formula, space group, system, functional, remark, result, experiment
monoclinic zirconium oxide, P21/c, complex formed by carbon incorporated on the oxygen sublattice and fluorine incorporated on the oxygen sublattice, HSE, C_O–F_O(+7) may not be converged; C_O(+6) may not be converged, binding energy (positive if they attract) (Fermi level at the host's own trapped hole's level) -0.63 eV, -
intermetallic ZrTi3Co4, P4/mmm, -, r²SCAN, -, bulk modulus 150 GPa, -
Ag6RuF12, R-3, -, HSE, -, calculated least direct gap 0.20 eV, -
MnScSe3 (manganese scandium selenide), C2/m, -, r²SCAN, -, electron effective mass 0.99 electron masses, -
Li2ZnGeTe4, I-42m, -, MS-PBEl, doubtful: it includes the strain energy of another functional's geometry, formation energy -0.5 eV per atom, -
LaTiSbO6, P312, n-type conduction, r2SCAN + SOC, -, highest power factor over relaxation time (300 K) 5.0 ×10¹⁰ W/(m K² s); highest power factor over relaxation time (600 K) 12 ×10¹⁰ W/(m K² s); highest power factor over relaxation time (900 K) 15 ×10¹⁰ W/(m K² s), -
L12 YPd3, Pm-3m, -, r²SCAN, -, volume 17 Å³ per atom, volume = 16.89 Å³/atom (diffraction)
V4Co5Sb5, I-4, +2% biaxial strain in the (100) plane, GGA-PBEsol, -, volume 17 Å³ per atom, -
intermetallic La4MgZn2, R-3m, -, r²SCAN, -, unscreened plasma energy of free electrons 2.58 eV; least unscreened plasma energy over polarisations 2.39 eV; lowest plasmon 11.14 eV; plasmonic quality −ε1/ε2 at 633 nm 0.16; sunlight absorbed by an opaque piece 39 %; daylight through a 10 nm film 23 %, -
CrHfF6, I4/mmm, -, r2SCAN+U, -, field gradient Vzz (Cr) -9.13 ×10²¹ V/m²; field gradient's asymmetry (Cr) 0.00; quadrupole coupling size (Cr) 33.1 MHz; highest NQR line (Cr) 16.6 MHz; field gradient Vzz (Hf) -16.5 ×10²¹ V/m²; field gradient's asymmetry (Hf) 0.00, -
Li17Mg5Pd7Ge7Te4, R3m, -, r2SCAN+rVV10, -, formation energy -0.7 eV per atom, -
Rb3Bi2InS6, C2/m, -, r2SCAN+rVV10 shifted to the HSE06 gap, -, refractive index at long wavelengths 2.58; electronic permittivity 6.68; refractive index at 589 nm 2.82; birefringence at long wavelengths 0.219; birefringence at 589 nm 0.308; onset of direct absorption at 1 per μm 2.96 eV, -
Zn2SnTe4 (zinc tin telluride), P-42m, -, HSE, -, calculated band gap 0.4 eV, -
Y2RuAl4Ge2 (yttrium ruthenium aluminum germanide), I4/mmm, -, r²SCAN, -, absorption of a small sphere in water (400 to 700 nm) 14 μm²/μm³; absorption of a small sphere in water (700 to 1350 nm) 6.3 μm²/μm³, -
B2 NiAl, Pm-3m, dilute Cu solute, r²SCAN, it replaces Ni, heat of solution at saturation 0.03 eV; change of volume 2.0 Å³ per solute atom, -
Mg3S4, P-3m1, -, DD-r2SCANH, -, excess of the least direct gap over the band gap by DD-r2SCANH 0.00 eV, -
monoclinic barium orthotitanate, -, -, r2SCAN+rVV10, -, magnetic moment 0.0 μB per atom, -
Cs3RbK2As2 (cesium rubidium potassium arsenide), P3m1, -, PET-MAD-S 1.6 (machine-learned potential), without LO-TO splitting, highest zone-center phonon 122 cm⁻¹, -
NbIr, P4/mmm, +0.8% biaxial strain in the (110) plane, GGA-PBEsol, -, lowest optical phonon at the zone centre (negative if imaginary) 146.3 cm⁻¹, -
CdHgZn3Te5 (cadmium mercury zinc telluride), R3m, -, r²SCAN, -, electron effective mass 0.07 electron masses, -
MgHgSe2, R3m, -, r2SCAN+rVV10 and r2SCAN, -, largest longitudinal e 0.37 C/m²; largest longitudinal d 9.0 pC/N; largest shear d 17.2 pC/N; size of hydrostatic d 0.6 pC/N; largest longitudinal g 88.0 mV m/N; largest thickness coupling k2 1.9 %, -
intermetallic Ti3NbSn2, P-3m1, -, r²SCAN, -, bulk modulus 127 GPa, -
intermetallic ScAu2Zn2Ga, P-3m1, -, r²SCAN, -, colour CIELAB (L*) 86; colour CIELAB (a*) -2; colour CIELAB (b*) 7; colour CIELAB (C*) 8, -
K2NpF6, Immm, -, r2SCAN shifted to the HSE06 gap, -, onset of direct absorption at 1 per μm 4.45 eV; calculated onset above band gap 0.46 eV; onset of direct absorption at 10 per μm 7.29 eV; direct absorption at 589 nm 0.00 per μm; efficiency of an ideal solar cell 0.5 μm thick by direct absorption 0.0 %, -
NaLiCdTe2 (sodium lithium cadmium telluride), P3m1, -, r2SCAN+rVV10, -, nearest neighbours (Li–Te) 2.78 Å; nearest neighbours (Cd–Te) 2.79 Å; nearest neighbours (Na–Te) 3.15 Å, -
Ho2RhIn8, P4/mmm, -, r²SCAN, -, unscreened plasma energy of free electrons 4.94 eV; least unscreened plasma energy over polarisations 3.65 eV; lowest plasmon 12.33 eV; plasmonic quality −ε1/ε2 at 633 nm 0.21; sunlight absorbed by an opaque piece 34 %; daylight through a 10 nm film 16 %, -
intermetallic Y2Pt4ZnGa3, P-4m2, "-3.6% uniaxial deformation along [110], cell otherwise fixed", SevenNet-0 (machine-learned potential), -, "energy relative to the unstrained cell 13.52 meV/atom; uniaxial stress, positive in tension -6.905 GPa", -
CdVO3 (cadmium vanadium oxide), Pnma, -, HSE, -, sizes of the largest moments within atomic spheres (V) 0.72 μB, -
NaK2F3 (sodium potassium fluoride), I4/mmm, -, LDA, -, shear modulus (Hill average) 25.29 GPa; Young's modulus (Hill average) 64.78 GPa; elastic constant C11 81.17 GPa; elastic constant C12 47.52 GPa; elastic constant C13 18.31 GPa, -
SiBiP, P3m1, -, HSE, -, calculated band gap with spin-orbit coupling 0.00 eV, -
K4Pu3HfS8, R-3m, -, r2SCAN+rVV10, -, site moments (Pu) 4.88 μB; site moments (Hf) 0.10 μB, -
"Se(10-10) on a monoclinic BiVO4(11-1) substrate, fit 2", -, -, r2SCAN+rVV10, -, work of separation 0.320 J/m²; shortest distance across 3.00 Å; interface dipole -0.138 eV, -